Formula  Symmetry  System  Functional  Remark  Result  lab value
MoO(PO$_{4}$)  Cc  at 300 kelvin  r²SCAN+U  -  lattice thermal conductivity along the a axis 7.3 W/(m K); b-axis lattice thermal conductivity 3.4 W/(m K); κ$_{lat}$ (c axis) 6.4 W/(m K)  -
CaCoSi2O6  C2/c  at 600 K  r²SCAN+U  -  phononic part of the thermal conductivity 3.8 W/(m K); phonon thermal conductivity of the isotopically pure crystal 3.8 W/(m K); lattice contribution to the thermal conductivity with 100 nm grains 3.3 W/(m K); lattice contribution to the thermal diffusivity 1.2 mm²/s; constant-volume heat capacity 3.28 MJ/(m³ K); specific-heat-weighted anharmonic phonon linewidth in percent of frequency 3.2  -
rubidium cobalt selenide (Rb$_{2}$CoSe$_{2}$)  Ibam  at 300 kelvin  r²SCAN+rVV10  -  phononic part of the thermal conductivity 1.2 W/(m K); phonon thermal conductivity of the isotopically pure crystal 1.2 W/(m K); lattice contribution to the thermal conductivity with 100 nm grains 0.95 W/(m K); lattice contribution to the thermal diffusivity 0.89 mm²/s; constant-volume heat capacity 1.30 MJ/(m³ K); specific-heat-weighted anharmonic phonon linewidth in percent of frequency 2.8  -
CdZnGe2P4  I-4  at 600 K  r2SCAN meta-GGA  -  phononic part of the thermal conductivity 8.7 W/(m K); phonon thermal conductivity of the isotopically pure crystal 8.9 W/(m K); lattice contribution to the thermal conductivity with 100 nm grains 3.9 W/(m K); lattice contribution to the thermal diffusivity 4.6 mm²/s; constant-volume heat capacity 1.90 MJ/(m³ K); specific-heat-weighted anharmonic phonon linewidth in percent of frequency 1.5  -
PtP2S6  R3  at 300 K  r²SCAN+rVV10  -  phononic part of the thermal conductivity 11 W/(m K); phonon thermal conductivity of the isotopically pure crystal 11 W/(m K); lattice contribution to the thermal conductivity with 100 nm grains 4.9 W/(m K); lattice contribution to the thermal diffusivity 6.5 mm²/s; constant-volume heat capacity 1.68 MJ/(m³ K); specific-heat-weighted anharmonic phonon linewidth in percent of frequency 0.64  -
Gd3NiAlS7  P63  at 600 K  r2SCAN meta-GGA  -  phononic part of the thermal conductivity 1.0 W/(m K); phonon thermal conductivity of the isotopically pure crystal 1.0 W/(m K); lattice contribution to the thermal conductivity with 100 nm grains 0.85 W/(m K); lattice contribution to the thermal diffusivity 0.53 mm²/s; constant-volume heat capacity 1.95 MJ/(m³ K); specific-heat-weighted anharmonic phonon linewidth in percent of frequency 4.6  -
Ru-Al compound RuAl$_{2}$  Fddd  at 300 kelvin  r2SCAN meta-GGA  -  lattice thermal conductivity along the a axis 18 W/(m K); b-axis lattice thermal conductivity 16 W/(m K); κ$_{lat}$ (c axis) 18 W/(m K)  thermal conductivity 13 W/(m K) (polycrystal, 89% dense, 295 K, total conductivity of a poor electrical conductor)
calcium copper oxide (CaCuO$_{2}$)  Cmmm  at 300 kelvin  r2SCAN meta-GGA  -  phononic part of the thermal conductivity 6.6 W/(m K); phonon thermal conductivity of the isotopically pure crystal 6.6 W/(m K); lattice contribution to the thermal conductivity with 100 nm grains 5.5 W/(m K); lattice contribution to the thermal diffusivity 2.3 mm²/s; constant-volume heat capacity 2.93 MJ/(m³ K); specific-heat-weighted anharmonic phonon linewidth in percent of frequency 3.3  -
CaAs$_{2}$O$_{6}$  P6$_{3}$/mcm  at 600 kelvin  r2SCAN meta-GGA  -  lattice thermal conductivity along the a axis 11 W/(m K); b-axis lattice thermal conductivity 11 W/(m K); κ$_{lat}$ (c axis) 4.0 W/(m K)  -
Sr4HfZr3O12  P-1  at 600 K  r2SCAN meta-GGA  -  phononic part of the thermal conductivity 2.2 W/(m K); phonon thermal conductivity of the isotopically pure crystal 2.2 W/(m K); lattice contribution to the thermal conductivity with 100 nm grains 1.9 W/(m K); lattice contribution to the thermal diffusivity 0.76 mm²/s; constant-volume heat capacity 2.83 MJ/(m³ K); specific-heat-weighted anharmonic phonon linewidth in percent of frequency 6.9  -
Zn$_{3}$Al$_{2}$SeS$_{5}$  R3  at 600 kelvin  r2SCAN meta-GGA  -  phononic part of the thermal conductivity 4.4 W/(m K); phonon thermal conductivity of the isotopically pure crystal 4.4 W/(m K); lattice contribution to the thermal conductivity with 100 nm grains 2.4 W/(m K); lattice contribution to the thermal diffusivity 2.3 mm²/s; constant-volume heat capacity 1.89 MJ/(m³ K); specific-heat-weighted anharmonic phonon linewidth in percent of frequency 3.0  -
GeSi  P$\bar{6}$m2  at 300 kelvin  r2SCAN meta-GGA  -  phononic part of the thermal conductivity 82 W/(m K); phonon thermal conductivity of the isotopically pure crystal 98 W/(m K); lattice contribution to the thermal conductivity with 100 nm grains 20 W/(m K); lattice contribution to the thermal diffusivity 49 mm²/s; constant-volume heat capacity 1.67 MJ/(m³ K); specific-heat-weighted anharmonic phonon linewidth in percent of frequency 0.35  -
BaFe(SeO$_{4}$)$_{2}$  P$\bar{1}$  at 300 kelvin  r²SCAN+U  -  lattice thermal conductivity along the a axis 2.2 W/(m K); b-axis lattice thermal conductivity 2.3 W/(m K); κ$_{lat}$ (c axis) 1.6 W/(m K)  -
filled skutterudite CeRu4As12  -  evaluated at temperature T = 600 K  r2SCAN meta-GGA  metallic, and in good metals electrons carry most of the heat; the lattice part leaves out scattering by electrons, so may be too high  phononic part of the thermal conductivity 3.2 W/(m K); phonon thermal conductivity of the isotopically pure crystal 3.3 W/(m K); lattice contribution to the thermal conductivity with 100 nm grains 2.5 W/(m K); lattice contribution to the thermal diffusivity 1.4 mm²/s; constant-volume heat capacity 2.23 MJ/(m³ K); specific-heat-weighted anharmonic phonon linewidth in percent of frequency 1.2  -
YAsTe  Pnma  at 600 kelvin  r²SCAN+rVV10  -  phononic part of the thermal conductivity 2.8 W/(m K); phonon thermal conductivity of the isotopically pure crystal 2.8 W/(m K); lattice contribution to the thermal conductivity with 100 nm grains 2.2 W/(m K); lattice contribution to the thermal diffusivity 1.7 mm²/s; constant-volume heat capacity 1.63 MJ/(m³ K); specific-heat-weighted anharmonic phonon linewidth in percent of frequency 1.7  -
NbO(PO$_{4}$)  Pna2$_{1}$  at 300 kelvin  r2SCAN meta-GGA  -  phononic part of the thermal conductivity 1.8 W/(m K); phonon thermal conductivity of the isotopically pure crystal 1.8 W/(m K); lattice contribution to the thermal conductivity with 100 nm grains 1.8 W/(m K); lattice contribution to the thermal diffusivity 0.96 mm²/s; constant-volume heat capacity 1.91 MJ/(m³ K)  -
La$_{2}$NSeF  C2/m  at 300 kelvin  r2SCAN meta-GGA  -  lattice thermal conductivity along the a axis 2.1 W/(m K); b-axis lattice thermal conductivity 5.1 W/(m K); κ$_{lat}$ (c axis) 2.7 W/(m K)  -
calcium vanadium nitride (Ca$_{3}$VN$_{3}$)  Cmcm  at 300 kelvin  r2SCAN meta-GGA  -  lattice thermal conductivity along the a axis 6.6 W/(m K); b-axis lattice thermal conductivity 8.3 W/(m K); κ$_{lat}$ (c axis) 9.8 W/(m K)  -
BaVO2(AsO4)  P21/c  at 600 K  r2SCAN meta-GGA  -  lattice thermal conductivity along the a axis 0.78 W/(m K); b-axis lattice thermal conductivity 1.2 W/(m K); κ$_{lat}$ (c axis) 1.3 W/(m K)  -
ScP2S6  R3  at 600 K  r²SCAN+rVV10  metallic, and in good metals electrons carry most of the heat; the lattice part leaves out scattering by electrons, so may be too high  lattice thermal conductivity along the a axis 2.0 W/(m K); b-axis lattice thermal conductivity 2.0 W/(m K); κ$_{lat}$ (c axis) 0.67 W/(m K)  -
β-Ga$_{2}$Se$_{3}$  -  at 300 kelvin  r2SCAN meta-GGA  -  lattice thermal conductivity along the a axis 5.6 W/(m K); b-axis lattice thermal conductivity 4.4 W/(m K); κ$_{lat}$ (c axis) 6.2 W/(m K)  Ga2Se3 (phase not stated): thermal conductivity 0.005 W/(cm K) (298 K, lattice part), thermal conductivity 0.5 W/(m K) (298 K)
yttrium aluminum nitride (YAl$_{7}$N$_{8}$)  Cm  at 300 kelvin  r2SCAN meta-GGA  -  phononic part of the thermal conductivity 41 W/(m K); phonon thermal conductivity of the isotopically pure crystal 41 W/(m K); lattice contribution to the thermal conductivity with 100 nm grains 20 W/(m K); lattice contribution to the thermal diffusivity 17 mm²/s; constant-volume heat capacity 2.35 MJ/(m³ K); specific-heat-weighted anharmonic phonon linewidth in percent of frequency 0.37  -
TlTbP2Se6  P21  at 600 K  r²SCAN+rVV10  -  lattice thermal conductivity along the a axis 0.44 W/(m K); b-axis lattice thermal conductivity 0.49 W/(m K); κ$_{lat}$ (c axis) 0.30 W/(m K)  -
Ba$_{2}$GeSe$_{2}$S$_{2}$  P2$_{1}$/m  at 600 kelvin  r²SCAN+rVV10  -  phononic part of the thermal conductivity 0.67 W/(m K); phonon thermal conductivity of the isotopically pure crystal 0.67 W/(m K); lattice contribution to the thermal conductivity with 100 nm grains 0.59 W/(m K); lattice contribution to the thermal diffusivity 0.48 mm²/s; constant-volume heat capacity 1.41 MJ/(m³ K); specific-heat-weighted anharmonic phonon linewidth in percent of frequency 6.3  -